compound & space group & system & theory & remark & result & lab value \\
\hline
orthorhombic VRu$_{3}$ & Imm2 & - & PET-OMat-S (machine-learned potential) & - & minimum optical phonon frequency ω$_{min}$ at the Γ point (imaginary modes negative) 107.0 cm-1 & - \\
orthorhombic C$_{26}$H$_{18}$N$_{4}$Ni & Cmc2$_{1}$ & at 3 GPa & TM & - & hole effective mass (harmonic mean over directions) 2.415 m₀ & - \\
orthorhombic Mg$_{6}$NiFeO$_{8}$ & Pmmm & - & r²SCAN+U shifted to the HSE06 gap & - & long-wavelength refractive index 1.83; high-frequency dielectric constant 3.37; index of refraction n for 589 nm light 1.87; long-wavelength birefringence 0.008; 589 nm birefringence 0.012; Abbe value 35 & - \\
LiMn(SO4)(OH) & P21/c & - & r²SCAN+U & - & EFG V$_{zz}$ (Li) -0.077 ×10²¹ V/m²; (V$_{xx}$ − V$_{yy}$)/V$_{zz}$ at the Li site 0.40; Li quadrupolar coupling constant C$_{Q}$ (absolute value) 0.074 MHz; highest zero-field quadrupole resonance frequency of the Li nuclei 0.038 MHz; EFG V$_{zz}$ (Mn) -5.03 ×10²¹ V/m²; (V$_{xx}$ − V$_{yy}$)/V$_{zz}$ at the Mn site 0.91 & - \\
tetragonal Mn$_{2}$NiSi & I-4m2 & - & DFT (r2SCAN) & - & mean imaginary part of the interband dielectric function from 800 to 2500 nm 30 & - \\
cubic Sr$_{6}$PuO$_{8}$ & Fm-3m & - & DFT (r2SCAN) & - & E_above_hull 39 meV per atom; E$_{coh}$ 5.52 eV atom⁻¹; density ρ 5.53 g/cm3; ΔE$_{f}$ with SOC -3.087 eV atom⁻¹ & - \\
Zr2TaTe6 & C2/m & - & r²SCAN+rVV10 & doubtful: it includes the strain energy of another functional's geometry & E$_{f}$ -0.81 eV atom⁻¹ & - \\
MoP(10-10) deposited on Sb$_{2}$Se$_{3}$(100) & - & - & r²SCAN+rVV10 & this method failed a lab check: work of separation & W$_{sep}$ 0.334 J m⁻² & - \\
Ti$_{3}$Al(0001) deposited on TiSi(110) & - & - & r²SCAN+rVV10 & - & W$_{sep}$ 3.46 J m⁻²; shortest interatomic distance across the interface 2.45 Å; Φ(Ti$_{3}$Al) − Φ(TiSi) 0.175 eV & - \\
orthorhombic ordered In$_{1.5}$Ga$_{0.5}$Bi & Pmc2$_{1}$ & - & r²SCAN+rVV10 & - & bulk resistivity times mean free path along the axis where the product is largest 21.0 ×10⁻¹⁶ Ω m² & - \\
rhombohedral ordered CdTe$_{0.5}$Se$_{0.5}$ & R3m & - & r²SCAN+rVV10 & - & E$_{f}$ -0.60 eV atom⁻¹ & - \\
hexagonal CoSnO$_{2}$ & P6$_{3}$/mmc & - & BLYP & - & computed bandgap energy 0.00 eV & - \\
cubic Ag$_{3}$Te & Pm-3m & - & hybrid DFT (HSE06) & - & average volume per atom 20.2 Å³/atom & - \\
monoclinic Na$_{2}$ZnGe$_{2}$S$_{6}$ & Cc & on the r2SCAN structure & G₀W₀@r²SCAN & - & computed E$_{g}$^dir 4.18 eV & band gap 3.25 eV \\
ScVO4 & Cmcm & Co on Sc's site, in the growth that favours it most & r²SCAN with HSE06 band edges & further charges may be stable & defect formation enthalpy with the Fermi energy at midgap 0.79 eV & - \\
monoclinic La$_{2}$Rh$_{2}$Al & C2/c & - & DFT (r2SCAN) & - & computed bandgap energy 0.00 eV & - \\
tetragonal Mn$_{2}$CoZn & P4mm & - & DFT (r2SCAN) & - & reflectance at 450 nm 48 %; reflectance at 550 nm 52 %; reflectance at 633 nm 58 %; reflectance at 650 nm 57 % & - \\
α-tellurium(IV) oxide & - & - & r²SCAN shifted to the HSE06 gap & - & long-wavelength refractive index 2.20; high-frequency dielectric constant 4.86; index of refraction n for 589 nm light 2.29; long-wavelength birefringence 0.116; 589 nm birefringence 0.126; Abbe value 20 & refractive index 2.26 (at 633 nm), electronic permittivity 5.38 (alpha, tetragonal paratellurite, single crystal, along c, 300 K, FT-IR reflectance), size of the birefringence 0.16 (paratellurite, single crystal, at 589 nm) \\
Cd6OTe5 & P3m1 & - & hybrid DFT (HSE06) & - & density ρ 5.727 g/cm3; mean NN distance 2.677 Å; lattice constant a 4.521 Å; lattice parameter c 21.76 Å; mean distance d$_{avg}$ of the 4 nearest atoms from the O site 2.504 Å & - \\
Cu2CoCrO4 & P-3m1 & spins 120° spiral & LDA+U & - & maximum atom-resolved spin moment 2.481 Bohr magnetons; total energy with respect to the solution started from parallel spins 0.001 meV per Cr atom & - \\
tetragonal W$_{2}$FePt & P4/mmm & - & DFT (r2SCAN) & - & total magnetic moment per atom 0.00 Bohr magnetons per atom & - \\
monoclinic Ti$_{11}$Se$_{4}$ (20-1) surface & C2/m & TiSe termination above TiSe and Ti & DFT (r2SCAN) & - & vacuum work function 3.90 eV & - \\
cubic thorium diphosphate (ThP$_{2}$O$_{7}$) & Pa-3 & - & hybrid DFT (HSE06) & - & computed bandgap energy 7.34 eV & - \\
r-BN & R3m & - & r²SCAN+rVV10 & - & average volume per atom 8.8 Å³/atom & BN (F-43m): volume 5.91 Å³/atom (diffraction) \\
Ba4(HF2)(PF6)3F4 & P-1 & - & DFT (r2SCAN) & - & splitting of the top two valence bands 0.00 eV & - \\
Rb2AmP4O12 & I-4 & - & DFT (r2SCAN) & - & EFG V$_{zz}$ (Rb) -4.96 ×10²¹ V/m²; (V$_{xx}$ − V$_{yy}$)/V$_{zz}$ at the Rb site 0.26; Rb quadrupolar coupling constant C$_{Q}$ (absolute value) 16.0 MHz; highest zero-field quadrupole resonance frequency of the Rb nuclei 8.10 MHz; EFG V$_{zz}$ (P) -8.11 ×10²¹ V/m²; (V$_{xx}$ − V$_{yy}$)/V$_{zz}$ at the P site 0.60 & - \\
trigonal ScHfN & P3m1 & - & DFT (r2SCAN) & - & Drude plasma energy ħΩ_p 3.26 eV; root mean square (RMS) electron velocity on the Fermi surface 3.77 ×10⁵ m/s; figure of merit ρ$_{0λ}$ 18.5 ×10⁻¹⁶ Ω m²; plasma frequency along the direction where it is lowest 2.37 eV; Drude plasma energy (maximum over directions) 3.62 eV; figure of merit ρλ along the optimal transport axis 15.2 ×10⁻¹⁶ Ω m² & - \\
hexagonal Zr$_{5}$CBi$_{3}$ & P6$_{3}$/mcm & - & DFT (r2SCAN) & - & bulk modulus 105 GPa & - \\
InPO4 & I-4 & - & SevenNet-0+D3(BJ) (machine-learned potential) & - & minimum optical phonon frequency ω$_{min}$ at the Γ point (imaginary modes negative) 107.8 cm-1 & - \\
PdGaF6 & P-1 & - & DFT (r2SCAN) & - & lattice constant a 4.911 Å; unit cell dimension b 4.923 Å; lattice parameter c 5.316 Å; density ρ 4.985 g/cm3; mean NN distance 1.905 Å & - \\
tetragonal ordered Hg$_{0.5}$Cd$_{0.5}$Te (110) surface & I-42d & - & DFT (r2SCAN) & - & surface ionization potential 5.29 eV & - \\
monoclinic Hf$_{15}$Te$_{10}$Br$_{2}$ & Cm & far pair & hybrid DFT (HSE06) & - & mean density of states in a window of roughly ±0.4 eV centred on E$_{F}$ 0.409 states/eV per atom & - \\